DFT results

cubic MgO2, Te on the Mg site, 1 out of 16 / HSE06 / computed largest eigenvalue gap in the neighborhood of the Fermi level 1.928 eV / computed E_gap (HOMO-LUMO) 1.456 eV / net magnetic moment of the simulation cell (spin only) 2 Bohr magnetons / largest on-site spin moment 0.659 Bohr magnetons [lab value: MgO2 (Pa-3): optical gap 4.41 eV (nanostructure, UV-Vis absorption)]